Calculated properties

KBiZnSe3 (space group P21/m) was studied in r2SCAN+rVV10, where its energy above hull equals 39 meV/atom, its cohesive energy equals 3.07 eV/atom, its density equals 5.20 g/cm³ and its formation energy with spin-orbit coupling equals -0.806 eV/atom.
a-Ge₀.₇Zr₀.₃O₂ was studied in r2SCAN+rVV10 (remark: a learned potential made the glass), where its harmonic heat capacity (500 K) equals 0.588 J/(g K) and its harmonic heat capacity (600 K) equals 0.613 J/(g K).
N-type carriers in Sr₃In₂P₄ (space group #58) was studied in r2SCAN+SOC (remark: The undoped crystal's own electrons and holes change the coefficient by 10 μV/K or more up to 10¹⁸ per cm³ at 900 K, and the second set's often at heavier doping and lower temperature too. Those values hang on the gap, and on giving electrons and holes the same relaxation time. r2SCAN usually makes a gap too narrow. HSE06 gives these bands a gap of 1.33 eV), where its Seebeck coefficient at 900 K (doping 1e+18 per cm³) equals -569 μV/K, its Seebeck coefficient at 900 K (doping 1e+19 per cm³) equals -386 μV/K, its Seebeck coefficient at 900 K (doping 1e+20 per cm³) equals -210 μV/K and its Seebeck coefficient at 900 K (doping 1e+21 per cm³) equals -48 μV/K.
wurtzite BP (space group #186) (under uniaxial strain of -1.6% in the [0001] direction) was studied in DFT (r2SCAN), where its lowest optical phonon at the zone centre (negative if imaginary) equals 220.3 cm⁻¹, its mean lattice thermal conductivity at 300 K equals 452.4 W/(m K), its lattice thermal conductivity across the c axis at 300 K equals 471.1 W/(m K), its lattice thermal conductivity along the c axis at 300 K equals 415.0 W/(m K) and its mean lattice thermal conductivity at 300 K with a single isotope of each element equals 492.4 W/(m K). In experiments on unstrained BP (zincblende, F-43m), the thermal conductivity is 460 W/(m K).
Within DFT (r2SCAN), Ho2O2(SO4) (space group C2/c) (at 300 K) is found to have a lattice thermal conductivity of 4.1 W/(m K), an isotopically pure lattice thermal conductivity of 4.1 W/(m K), a lattice thermal conductivity in 100 nm grains of 3.3 W/(m K), a lattice thermal diffusivity of 1.6 mm²/s, an isochoric heat capacity of 2.52 MJ/(m³ K) and a heat capacity weighted anharmonic linewidth percent of frequency of 1.7.
Within hybrid DFT (HSE06), the Al 2p3/2 core level of CaAl12O19 (space group P63/mmc) is found to have a binding energy from the valence band top of 71.61 eV.
Within r2SCAN+rVV10, C7H12AlBCl6N2 (space group P21) is found to have a mean electron effective mass of 37.00 electron masses.
Within r2SCAN+rVV10, C₇H₃NO₄Zn (space group #33) is found to have an electrons per atom (filled shells, N 2p) of 3.7, a band centre from the valence band top (filled shells, N 2p) of -4.59 eV, an electrons per atom (filled shells, H 1s) of 0.7 and a band centre from the valence band top (filled shells, H 1s) of -5.80 eV.
Within DFT (r2SCAN), CoPd₂Cu (space group #166) is found to have a magnetisation of 0.54 T and a spin polarisation at Fermi level of -67 %.
Within r2SCAN and r2SCAN+rVV10, ordered Cd₀.₅Zn₀.₅Se (space group #122) (remark: signs depend on the cell's orientation) is found to have an electrons' part of the Pockels coefficient (r63) of -2.59 pm/V and an electrons' part of the Pockels coefficient (r41) of -2.63 pm/V.
Within MACE-MPA-0+D3(BJ) (machine-learned potential), ordered MoS₀.₅SeTe₀.₅ (space group #160) is found to have a lowest optical phonon at the zone centre (negative if imaginary) of 21.25 cm⁻¹.
Within r2SCAN shifted to the HSE06 gap, Cs2NaAsF6 (space group Fm-3m) is found to have a refractive index at long wavelengths of 1.62, an electronic permittivity of 2.63, a refractive index at 589 nm of 1.64, a Abbe number of 43, an onset of direct absorption at 1 per μm of 6.10 eV and a calculated onset above band gap of 0.09 eV.
Within r2SCAN with HSE06 band edges, the Si(001)–Lu₅Si₃ interface, with segregated Ge (remark: this method failed its lab check) is found to have an electron barrier of 0.23 eV and a hole barrier of 0.89 eV.
AuBiSb (space group #198) was studied in r2SCAN+rVV10, where its plasma frequency equals 4.80 eV, its rms Fermi velocity equals 7.56 ×10⁵ m/s and its resistivity times mean free path equals 16.9 ×10⁻¹⁶ Ω m².
Within r2SCAN+rVV10 with HSE06 band edges, P-3m1 MgCl2(0001) on P63/mmc InSe(0001) is found to have a valence offset (film less substrate) of -3.25 eV and a conduction offset (film less substrate) of 2.63 eV.
Within DFT (r2SCAN), YbHf(PO₄)₂ (space group #12) is found to have a volume of 13.1 Å³ per atom.
Fe3CoAs4 (space group Pm) was studied in DFT (r2SCAN), where its elastic constant (C46) equals 1.5 GPa.
Within r2SCAN+rVV10, CsInBr3 (space group P-1) is found to have an electron mass (at 19° from the normal to the ac plane) of 0.75 m_e, an electron mass (at 8° from [101]) of 1.3 m_e and an electron mass (at 27° from the normal to the bc plane) of 7.3 m_e.
Within DFT (r2SCAN), AgSnSbS4 (space group Imma) is found to have a volume of 23.9 Å³ per atom.
Within TM, Sn₂VMo₂Se₁₀ (space group #164) (at the lattice parameters of Sn₂VMo₂S₁₀) is found to have a density of states within about 0.4 eV of the Fermi level of 0.461 states/eV per atom, a spin polarisation near the Fermi level of 25.97 % and a largest spin moment on one atom of 1.319 μB.
Within DFT (r2SCAN), TaCoRuSn (space group #216) is found to have a mean Bader basin volume (Ta) of 14.1 Å³, a mean Bader basin volume (Co) of 12.7 Å³, a mean Bader basin volume (Ru) of 18.4 Å³ and a mean Bader basin volume (Sn) of 16.6 Å³.
A (110)-oriented surface of Cu₂HgSiSe₃S (space group #8) was studied in DFT (r2SCAN), where its surface energy equals 0.37 J/m².
L12 CoPt₃ (under uniaxial strain of +0.5% in the [001] direction) was studied in DFT-PBEsol, where its net magnetic moment equals 0.71 μB per atom. In the lab, unstrained Co0.25Pt0.75 (Pm-3m) shows a saturation moment per atom of 0.61 μB.
C₂H₂AgN₇O₄ (space group #19) was studied in r2SCAN+rVV10 shifted to the HSE06 gap, where its refractive index at 589 nm (along a) equals 1.89, its refractive index at 589 nm (along b) equals 2.06 and its refractive index at 589 nm (along c) equals 1.78.
Within r2SCAN+rVV10, SrInPuBr6 (space group P-31c) is found to have a magnetisation of 0.17 T.
Rb₂SrPaSe₄ (space group #10) was studied in hybrid DFT (HSE06), where its calculated band gap equals 2.29 eV.
Sr2IrO4 (space group I41/acd) (at 300 K) was studied in DFT (r2SCAN), where its lattice thermal conductivity equals 3.2 W/(m K), its isotopically pure lattice thermal conductivity equals 3.2 W/(m K), its lattice thermal conductivity in 100 nm grains equals 2.5 W/(m K), its lattice thermal diffusivity equals 1.3 mm²/s, its isochoric heat capacity equals 2.49 MJ/(m³ K) and its heat capacity weighted anharmonic linewidth percent of frequency equals 3.8. Experiment gives it a thermal conductivity of 2 W/(m K) (polycrystal, 295 K, PPMS thermal transport option).
Within hybrid DFT (HSE06), CaLaFeSnO₆ (space group #7) is found to have a net magnetic moment of 0.00 μB per atom.
Ni₄Pt₄Cu (space group #139) was studied in DFT (r2SCAN), where its magnetisation equals 0.49 T and its spin polarisation at Fermi level equals -66 %.
ordered ZnTe₀.₂₅Se₀.₇₅ (space group #160) was studied in DFT (r2SCAN), where its bulk modulus equals 60 GPa.
Sr3Rh2Ga9 (space group Immm) was studied in DFT (r2SCAN), where its reflectance (450 nm) equals 51 %, its reflectance (550 nm) equals 53 %, its reflectance (633 nm) equals 56 % and its reflectance (650 nm) equals 56 %.
Holes in SrMg2N2 (space group P-3m1) was studied in HSE06+SOC, where its highest power factor over relaxation time (300 K) equals 27 ×10¹⁰ W/(m K² s), its highest power factor over relaxation time (600 K) equals 74 ×10¹⁰ W/(m K² s) and its highest power factor over relaxation time (900 K) equals 110 ×10¹⁰ W/(m K² s).